Simulation summary

| crystal | space group | case | method | remark | result | experimental value |
|---|---|---|---|---|---|---|
| fluorite calcium difluoride | - | interstitial Ca (Ca_i) | HSE06 | - | zero-phonon line for hole capture in charge state +1 8.42 eV; lattice reorganization energy λ (h⁺ capture, initial q = +1) 1.20 eV; ⟨ħω⟩ (h⁺ capture, initial q = +1) 52 meV; lower bound to the Huang-Rhys S factor for hole capture at a centre in charge state +1 23.1; crossing-point barrier for nonradiative multiphonon hole capture by the center in charge state +1 10.80 eV; peak photon energy emitted if hole capture by the +1 charge state is radiative 7.21 eV | - |
| U2PdGa3 | P6/mmm | - | r²SCAN | - | mass density 10.57 g cm⁻³; energy relative to competing phases 17 meV per atom; atomization energy per atom 4.39 eV per atom; DOS at the Fermi level 0.83 per eV per atom | - |
| tetragonal copper cadmium germanium selenide | - | uniaxially strained by +1.6% along [100], zero transverse strain | r2SCAN+D3(BJ)-ATM | doubtful: the gap is so narrow that the bands may be crossed or inverted | calculated energy gap 0.13 eV | unstrained Cu2CdGeSe4 (I-42m): band gap 1.14 eV (powder, external quantum efficiency edge) |
| BaLaAl2Ge | Cmcm | - | r²SCAN | - | average Bader volume per Ba atom 31.8 Å3; average Bader volume per La atom 25.4 Å3; average Bader volume per Al atom 22.8 Å3; average Bader volume per Ge atom 39.1 Å3 | - |